Computed values

Crystal	Symmetry	Case	Theory	Remark	Result	experiment
NaNbS2	P63/mmc	-1% uniaxial strain along [0001]	PBEsol	-	hole conductivity effective mass (directional harmonic mean) 0.620 m0	-
Ca₂SbN₃	C2/m, monoclinic	-	r2SCAN	-	enthalpy of formation -0.7 eV/atom	-
tetragonal InTe	I4/mcm	-	r2SCAN	-	computed Eg (direct) 0.24 eV	band gap = 0.22 eV (polycrystal, optical absorption)
KBe₂(BO₃)F₂	R32, rhombohedral	-	PBEsol	-	average volume per atom 12 Å³/atom	volume = 11.78 Å³/atom (diffraction)
GaAl₂P₂Sb	Cm, monoclinic	-	PET-OMat-S (machine-learned potential)	-	lowest q = 0 optical phonon frequency ν_opt (minus sign if imaginary) 78.59 cm-1	-
Nb₂TaC₃	P3̄m1, trigonal	-	PET-OMAD-S (machine-learned potential)	-	lowest q = 0 optical phonon frequency ν_opt (minus sign if imaginary) 98.04 cm-1	-
Zr₂HgC	P6₃/mmc, hexagonal	-	a learned potential, quasi-harmonic to first order, on a structure that the potential relaxed and DFT didn't	-	direction-averaged linear CTE at 300 K (MLIP) 7.5 10⁻⁶/K; mean linear thermal expansion coefficient from 300 to 1000 K predicted by a machine-learning potential 8.1 10⁻⁶/K; MLIP-predicted mode-averaged Gruneisen parameter at T = 300 K 1.48; (∂P/∂T)_V at 300 K from a machine-learned interatomic potential 2.99 MPa/K; lattice thermal expansion coefficient (1/a)(da/dT) at 300 K with an ML potential 7.4 10⁻⁶/K; linear thermal expansivity parallel to b at T = 300 K (machine-learned force field) 7.4 10⁻⁶/K	-
TiNiAs	P-62m	-	r²SCAN+rVV10	-	net magnetization 0.0 Bohr magnetons per atom	-
VCrSi₄	F222, orthorhombic	-	r2SCAN	-	enthalpy of formation -0.3 eV/atom	-
KNaS	Pnma, orthorhombic	-	r2SCAN	-	net magnetization 0.0 Bohr magnetons per atom	-
MoBrCl₃	Immm, orthorhombic	-	HSEsol	-	computed band gap Eg 1.1 eV	-
Mg(IO3)2	P21	-	HSE06	-	computed Eg (direct) 5.07 eV	-
Na₆Li₂Hg	I4/mmm, tetragonal	-	r2SCAN	-	ρ 2.14 g/cm³; energy relative to competing phases 17 meV atom⁻¹; cohesive energy per atom 1.21 eV/atom; DOS at the Fermi level 0.41 per eV per atom	-
RbAgSe	P63/mmc	element: Ag	PBEsol, harmonic	-	PBEsol frequency of the lowest zone-center optical mode (imaginary given as negative) 42 cm-1; PBEsol maximum zone-center phonon frequency without the nonanalytic term 155 cm-1; PBEsol frequency of the softest cell-doubling mode (negative values denote imaginary modes) 26 cm-1; GGA-PBEsol frequency of the leading phonon instability (negative, 0 if absent) 0 cm-1; maximum phonon frequency (PBEsol) 190 cm-1; mean vibrational frequency calculated with the PBEsol functional 93 cm-1	-
Al₃GaN₄	P3m1, trigonal	-	r2SCAN	doubtful: it includes the strain energy of another functional's geometry	energy of mixing ΔE_mix (reference states: AlN and GaN, both in space group P63mc) 7.013 meV atom⁻¹	-
KGeAs	P3m1	-	HSE06	-	computed Eg (direct) 0.80 eV	-
Rb4ICl3	Im-3m	-	r²SCAN+rVV10	-	ρ 3.61 g/cm³; energy relative to competing phases 49 meV atom⁻¹; cohesive energy per atom 3.18 eV/atom	-
Mg₂NbN₃	Cc, monoclinic	-	at 0 K, r²SCAN+rVV10	-	largest clamped electro-optic coefficient 20.02 pm/V; clamped (n³r)_max 438.2 pm/V; largest clamped electro-optic figure of merit n³r/ε with ε along the field 15.15 pm/V	-
NdRu₂Ir₂B₄	I4₁cd, tetragonal	-	r²SCAN+rVV10	-	average volume per atom 12 Å³/atom	-
RbGeBr3	P212121	-	r²SCAN+rVV10	-	ρ 4.07 g/cm³; energy relative to competing phases -9 meV atom⁻¹; cohesive energy per atom 3.06 eV/atom	-
V₄WO₁₃	Pmm2, orthorhombic	-	HSE06	-	computed band gap Eg 2.8 eV	-
orthorhombic BaSi2	Pnma	-	diffusion Monte Carlo on cohesion (with LDA's fixed nodes, against r²SCAN+rVV10)	-	change in cohesive energy on going from DFT to diffusion QMC -0.26 eV/atom	-
Tl₂GeTe₅	I4/mcm, tetragonal	-	r²SCAN+rVV10	-	net magnetization 0.0 Bohr magnetons per atom	-
BaTi₂SnO₆	R3m, rhombohedral	-	r²SCAN+rVV10	-	enthalpy of formation -3.0 eV/atom	-
Cs2CdGeI6	R3m	-	HSE06	-	computed band gap Eg 1.3 eV	-
Sc₂PdPt	Amm2, orthorhombic	-	r2SCAN	-	net magnetization 0.0 Bohr magnetons per atom	-
K2InSb2	Cmcm	-	r²SCAN+rVV10	-	net magnetization 0.0 Bohr magnetons per atom	-
LaV2Ru2Ge	Cmcm	pH: 7	a Pourbaix diagram (r²SCAN+rVV10, with tabulated energies of ions and oxides)	-	Gibbs free energy relative to the stable Pourbaix phases at 1.23 V and pH 7 5.46 eV/atom; atomic fraction lost to dissolution or gas evolution at pH 7 and 1.23 V (excluding O and H) 33 %; V(O-containing solid products)/V(parent) at pH 7, E = 1.23 V 1.4	-
LiTh₃AsO₅	P4/nmm, tetragonal	temperature: 300	Boltzmann equation in PBEsol	-	mean κL at 300 K (BTE, PBEsol) 8.41 W/m·K; smallest eigenvalue of κ_lat (PBEsol, phonon BTE, T = 300 K) 3.02 W/m·K; max/min anisotropy ratio of κ_lat at 300 K from Boltzmann transport calculations using the PBEsol functional 3.68; average fractional linewidth Γ/ω at T = 300 K from the phonon BTE with PBEsol force constants 1.6 %; relative contribution of phonon coherences to the lattice thermal conductivity at 300 K (BTE, PBEsol) 4 %	-
Sr₃W₂O₉	C2/c, monoclinic	-	r²SCAN, of the electrons alone, at long wavelengths	-	index of refraction 2.075; birefringence 0.120	-
FeNi2Pt	I-4m2	-	PBE	-	ρ 12.26 g/cm³; energy relative to competing phases -6 meV atom⁻¹; cohesive energy per atom 5.15 eV/atom; DOS at the Fermi level 1.06 per eV per atom	-
Al₃BS₆	P1, triclinic	-	r2SCAN	-	ρ 2.39 g/cm³; cohesive energy per atom 4.45 eV/atom	-